Aluminum
Ionization energy: 5.99 eV

Silicon
Ionization energy: 8.15 eV

Phosphorus
Ionization energy: 10.49 eV

Sulfur
Ionization energy: 10.36 eV

Chlorine
Ionization energy: 12.97 eV

Argon
Ionization energy: 15.76 eV